Within r²SCAN + SOC, holes in kesterite ZnAg2GeS4 is found to have a S (300 K, doping 1e+18 cm⁻³) of 608 uV/K, a S (300 K, doping 1e+19 cm⁻³) of 414 uV/K, a S (300 K, doping 1e+20 cm⁻³) of 242 uV/K and a S (300 K, doping 1e+21 cm⁻³) of 113 uV/K.
The V_Zn^× defect in Zn2CdSTe2 (space group #21) (24-atom simulation cell, with respect to the elemental phases) was studied in r²SCAN, where its E_f equals 2.01 eV.
Holes in MgCa2As2 (space group #36) was studied in HSE06 + SOC, where its S (900 K, doping 1e+18 cm⁻³) equals 658 uV/K, its S (900 K, doping 1e+19 cm⁻³) equals 460 uV/K, its S (900 K, doping 1e+20 cm⁻³) equals 270 uV/K and its S (900 K, doping 1e+21 cm⁻³) equals 120 uV/K.
Within r²SCAN, Cu4FeSc5 (space group #123) is found to have a magnetic transition temperature (MFA) of 1010 K and an asymptotic Curie temperature of 1010 K.
Zn3Ga2Al2 (space group P-1) was studied in r²SCAN, where its resistivity–mean free path product along the worst axis equals 12.7 ×10⁻¹⁶ Ω m².
AgNaF2 (space group #11) was studied in PBEsol, where its Voigt–Reuss–Hill shear modulus equals 16.80 GPa, its Hill Young's modulus E_H equals 46.28 GPa, its Poisson's ratio (Hill) equals 0.378, its aggregate compressional wave velocity V_P equals 4.024 km s⁻¹, its transverse acoustic velocity v_T in polycrystalline form equals 1.784 km s⁻¹ and its θ_D from the mean sound velocity equals 253.1 K.
Within r²SCAN + SOC, GeSi2As3 (space group #12) is found to have a r²SCAN bandgap including SOC of 1.07 eV.
Sn7Mn4Tm4 (space group #139) was studied in r²SCAN (remark: 4f moments left out), where its volume dependence of the magnetic moment, ∂ln m/∂ln V equals 0.61 and its bulk modulus of elasticity equals 70.4 GPa.
Within HSE06 + SOC, In4Cu3AgTe8 (space group #1) is found to have a relaxation-time-normalized electrical conductivity of the undoped crystal along its most conductive axis at 600 K of 0.0020 ×10¹⁸ per Ω m s, a relaxation-time-normalized electrical conductivity of the undoped crystal along its most conductive axis at 900 K of 0.040 ×10¹⁸ per Ω m s, an undoped conductivity-to-relaxation-time ratio in the second most conductive principal direction at 600 K of 0.0019 ×10¹⁸ per Ω m s, an undoped conductivity-to-relaxation-time ratio in the second most conductive principal direction at 900 K of 0.039 ×10¹⁸ per Ω m s, a σ_3/τ (undoped, 600 K) of 0.0017 ×10¹⁸ per Ω m s and a σ_3/τ (undoped, 900 K) of 0.035 ×10¹⁸ per Ω m s.
Within r²SCAN, a Pt3W gate electrode on a-SiO2 (remark: a learned potential made the glass) is found to have an EWF of 4.846 eV, a Φ_m of the separated electrode of 5.058 eV and an unrelaxed work of separation of 0.515 J/m2.
AlCu2Y2 (space group #71) was studied in r²SCAN, where its modulus of rigidity (G) equals 32.3 GPa, its E equals 85.8 GPa, its lateral contraction ratio ν equals 0.33, its density equals 5.52 g/cm3, its bulk modulus of elasticity equals 82.8 GPa and its elastic anisotropy (universal index) equals 0.69.
Within r²SCAN, Y2Ru5Ga9 (space group I4/mmm) is found to have a ħω_p (intraband, unscreened) of 2.36 eV, a smallest principal value of unscreened ħω_p of 2.17 eV, a lowest plasmon energy of 17.20 eV, a solar absorptance of an opaque sample of 50 %, a visible transmittance T_vis at a film thickness of 10 nm of 23 % and a hyperbolic spectral bandwidth Δ(ħω) of 0.00 eV.
Within r²SCAN+rVV10, ZrNb2Te6 (space group C2/m) is found to have a C11 of 45.1 GPa, a C12 of 16.2 GPa, a C13 of 19.4 GPa, a C22 of 81.6 GPa, a C23 of 11.4 GPa and a C33 of 84.6 GPa.
Ga7NP6 (space group I-4m2) was studied in HSE06, where its lowest zone-center optical phonon frequency (negative if imaginary) equals 63.92 cm^-1.
Within r²SCAN, Hf5ZrAl3 (space group P63/mcm) is found to have a resistivity–mean free path product along the worst axis of 17.5 ×10⁻¹⁶ Ω m².
A neutral Ru vacancy in Ti2Ru (space group P4/mmm) (24-atom cell) was studied in PBEsol, where its density of electronic states g(E) within roughly 0.4 eV on either side of the Fermi level equals 0.961 states/eV per atom.
ZnAg2Li2F6 (space group #12) was studied in r²SCAN, where its volume per atom equals 12.0 A^3/atom.
RhAt3 (space group C2/m) was studied in r²SCAN+rVV10, where its heat of formation equals -0.18 eV atom⁻¹.
NaNO2 (space group Imm2) was studied in r²SCAN, where its high-frequency dielectric constant ε_∞ equals 2.19, its lattice contribution to the static dielectric constant equals 2.35, its refractive index (RI) equals 1.48, its birefringence δ equals 0.289, its R (below E_g) equals 0.037 and its electronic polarizability equals 3.51 Å³ per formula unit. Experimentally, it has a refractive index of 1.4125 (single crystal, along c, minimum deviation).
Within strained cells' levels (r²SCAN, without spin-orbit coupling), MgHgCd2Se4 (space group I-42m) is found to have an electron deformation potential of 3.7 eV.
Within r²SCAN, AlMn3B4 (space group #47) is found to have a C11 of 186 GPa, a C12 of 44.7 GPa, a C13 of 84.3 GPa, a C22 of 452 GPa, a C23 of 103 GPa and a C33 of 379 GPa.
Bi4PtPd (space group #123) was studied in r²SCAN+rVV10, where its hyperbolic spectral bandwidth Δ(ħω) equals 0.00 eV and its absorptive part ε_2 of the interband dielectric function averaged from 800 to 2500 nm equals 47.
Within r²SCAN, Al2Mo3Si4 (space group #5) is found to have a principal component of the electric field gradient at the aluminum site of -1.58 ×10²¹ V/m², an EFG asymmetry parameter η at the Al site of 0.30, a magnitude of C_Q(Al) of 5.60 MHz and an Al NQR frequency ν_NQR (highest line) of 1.65 MHz.
CeClF3 (space group #12) was studied in r²SCAN, where its formation energy relative to the convex hull equals 56 meV per atom, its cohesive energy equals 5.08 eV atom⁻¹ and its density equals 4.37 g/cm3.